DFT results

Compound & Symmetry & System & experiment & Theory & Result \\
\hline
CuAgAl2C2O2Cl8 & P1 & -1.5% uniaxial strain along [010] & - & HSE06+BSE & binding energy E$_b$ of the lowest-energy direct exciton 3.070 eV; first bright exciton energy E$_X$ 3.637 eV \\
brownmillerite AlMnCa$_2$O$_5$ & - & - & volume 11.87 Å³/atom (diffraction) & r2SCAN+U & volume 12.0 Å^3/atom \\
Bi$_2$SnPbIn$_2$ & P$\bar{6}$m2, No. 187 & - & - & r²SCAN & net spin moment 0.00 μ_B/atom \\
Ti$_4$ScN$_5$ & Immm, No. 71 & - & - & r2SCAN+DMFT at 600 K, paramagnetic & DMFT mass enhancement 1.18; Sommerfeld coefficient γ per formula unit from DMFT 9.8 mJ/(mol K²); DMFT local moment μ$_{loc}$ (instantaneous) 1.41 μB; DMFT persistent local moment 0.08 μB; DMFT bandgap E$_g$ in the PM phase 0.0 eV \\
BaCa2YPt & P4/mmm & - & - & r²SCAN & reflectivity for light of wavelength 450 nm 47 %; reflectivity for light of wavelength 550 nm 53 %; reflectivity for light of wavelength 633 nm 49 %; reflectivity for light of wavelength 650 nm 50 % \\
LaTaON$_2$ (lanthanum tantalum oxynitride) & Fmmm, No. 69 & - & - & r²SCAN & electron effective mass m$_e$* along the c direction 0.22 m_0; electron effective mass along [100] 0.47 m_0; electron effective mass along [010] 0.99 m_0 \\
ZnInF3 & Pm-3m & - & - & r2SCAN+rVV10 & density ρ 5.73 g/cc; ΔE vs. competing phases 65 meV/atom; cohesive energy per atom 3.66 eV/atom \\
Hg$_8$S$_3$Se$_5$ & R3m, No. 160 & - & - & Stillinger-Weber (force field) & volume 26.9 Å^3/atom \\